Computed values

r2SCAN with HSE06 band edges gives Tm at the Sr position ($\mathrm{Tm_{Sr}}$) in celestine (SrSO$_{4}$) (space group Pnma, orthorhombic) (growth conditions giving the lowest defect formation energy) a formation energy at the VBM for charge state +1 of -2.72 eV, a formation energy at the VBM for charge state -1 of 7.25 eV, a formation energy at the VBM for charge state -2 of 13.85 eV and a formation energy at the VBM for charge state -3 of 19.49 eV. DFT-PBEsol gives Ti3Ta3N7 (space group R3) (wavelength: 633, thickness: 10) a minimum principal-axis plasma energy ħω_p,min of 2.69 eV, an intermediate-to-maximum principal plasma frequency ratio of 0.83, an optical reflectivity at a wavelength of 633 nm of 71 %, a plasmonic quality factor −ε$_{1}$/ε$_{2}$ at 633 nm of 1.22, a lightness in CIE L*a*b* colour space of 80 and an a* (redness/greenness) of 3. DFT-PBEsol predicts that orthorhombic K$_{2}$MnS$_{2}$ (potassium manganese sulfide) (space group Ibam, orthorhombic) (ε_[100] = -0.75%, uniaxial) has a hole eff. mass (directional harmonic avg.) of 0.959 m_e, a maximum site-projected spin moment of 4.057 Bohr magnetons, an E(ε) − E(0) of 0.162 meV/atom and a σ (uniaxial, tension positive) of -0.172 GPa. Measurements on unstrained K2MnS2 (orthorhombic K2MnS2 type, Ibam) find an ordered moment of 2.279 μB (single crystal, for Mn, 4 K, single-crystal neutron diffraction). DFT (r2SCAN) predicts that tetragonal Gd$_{2}$VO$_{8}$As (space group I-4m2, tetragonal) has a nearest-neighbour As–O distance of 1.69 Å, a nearest-neighbour V–O distance of 1.71 Å and a nearest-neighbour Gd–O distance of 2.34 Å. r2SCAN+rVV10 shifted to the HSE06 gap predicts that monoclinic C$_{10}$H$_{10}$F$_{2}$N$_{6}$O$_{6}$ (space group P2$_{1}$/c, monoclinic) has a refractive index at 589 nm at 38° to the c axis of 1.47, a RI at 589 nm (vibration direction 34° from a) of 1.82 and a refractive index n along [010] at λ = 589 nm of 2.06. DFT-PBEsol predicts that tetragonal Hf$_{5}$MoCu$_{2}$ intermetallic (space group I4/mmm, tetragonal) has a DOS near E$_{F}$ (about ±0.2 eV) of 1.074 states/eV per atom. r2SCAN+U gives orthorhombic Bi$_{2}$CoRuO$_{8}$ (bismuth cobalt ruthenium oxide) (space group Cmmm, orthorhombic) (600 K) a percentage ratio of third-order to harmonic forces under classical thermal sampling of 22, a 4ph percentage of the scattering rate of heat-carrying modes of 11 and a tunnelling contribution as a percentage of thermal conductivity of 8. evGW0 predicts that chalcopyrite MgSiP$_{2}$ has a theoretical E$_{g}$ of 2.40 eV. Measurements on MgSiP2 (I-42d) find a band gap of 2.03 eV (chalcopyrite).